Formula, Space group, experiment, Functional, Remark, Pugh ratio (K/G), Longitudinal wave velocity [km s⁻¹], v_t [km s⁻¹], Average sound velocity [km s⁻¹], Θ_D [K], κ_min [W/mK]
Ni2Ti3VP6O24, "P1, #1", -, r²SCAN+U, -, 2.59, 8.04, 4.06, 4.55, 591, 1.7
Ca3Pd3Al8, C2/m, -, r2SCAN, "metallic, and in good metals electrons carry most of the heat", 1.78, 5.96, 3.38, 3.75, 421, 1.0
nickel hexathiohypodiphosphate, "C2/m, #12", "Debye temperature 210 K (layered van der Waals honeycomb, single crystal, calorimetric, specific heat)", r²SCAN+rVV10, -, 1.57, 4.73, 2.78, 3.08, 347, 0.82
C14 HfAl2, P63/mmc, -, r2SCAN, "metallic, and in good metals electrons carry most of the heat", 1.27, 5.91, 3.66, 4.04, 467, 1.1
Au4TiSc, "P4/mmm, #123", -, r2SCAN, "metallic, and in good metals electrons carry most of the heat", 2.96, 3.94, 1.90, 2.14, 245, 0.64
barium indium oxide, "C2/c, #15", -, r2SCAN, -, 2.14, 5.13, 2.75, 3.07, 359, 0.91
Sc4GeSeS2, "P2/m, #10", -, r2SCAN, "metallic, and in good metals electrons carry most of the heat", 1.49, 6.37, 3.79, 4.20, 467, 1.1
Cr4NbHf, "F-43m, #216", -, r2SCAN, "metallic, and in good metals electrons carry most of the heat", 2.76, 5.94, 2.94, 3.30, 406, 1.1
Sc5CuS8, "F-43m, #216", -, r2SCAN, -, 2.85, 6.18, 3.02, 3.40, 366, 0.89
In2Pd4YBa, "P-6m2, #187", -, r2SCAN, "metallic, and in good metals electrons carry most of the heat", 2.66, 3.62, 1.81, 2.03, 213, 0.50
W6NaCCl18, "P1, #1", -, r²SCAN+U+rVV10, -, 1.55, 2.62, 1.54, 1.71, 176, 0.38
CaMg2Ag4Al, R-3m, -, r2SCAN, "metallic, and in good metals electrons carry most of the heat", 2.26, 3.78, 2.00, 2.23, 245, 0.59
Nb2SiTe4, P-1, -, r²SCAN+rVV10, -, 1.46, 3.42, 2.05, 2.26, 228, 0.48
Ga4Au2Mg3, "C2/m, #12", -, r2SCAN, "metallic, and in good metals electrons carry most of the heat", 3.44, 3.66, 1.68, 1.89, 213, 0.56
copper chromium thiophosphate, "P21/c, #14", -, r²SCAN+rVV10, -, 1.68, 4.68, 2.70, 2.99, 330, 0.77
MgV2O5, Cmcm, -, r²SCAN+U, -, 2.66, 7.00, 3.50, 3.93, 502, 1.4